DFT results

PBEsol with the coupling to phonons predicts that Heusler Ga2LiRh has an electronic specific heat coefficient γ of 6.08 mJ/(mol K²). Experimentally, Ga2LiRh (Fm-3m) has a Sommerfeld coefficient of 4.72 mJ/(mol K²).
PBEsol with the coupling to phonons gives tetragonal C2Y in I4/mmm, No. 139 an electronic specific heat coefficient γ of 2.74 mJ/(mol K²). Experiment gives it a Sommerfeld coefficient of 2.79 mJ/(mol K²) (by heat capacity).
PBEsol with the coupling to phonons gives LuAuGe in P63mc an electronic specific heat coefficient γ of 1.16 mJ/(mol K²). As measured, it has a Sommerfeld coefficient of 0.741 mJ/(mol K²) (from the low-temperature heat capacity, on a single crystal).
PBEsol with the coupling to phonons predicts that In5LaRh in P4/mmm, No. 123 has an electronic specific heat coefficient γ of 6.94 mJ/(mol K²). In the lab, it shows a Sommerfeld coefficient of 5.698 mJ/(mol K²) (from the heat capacity).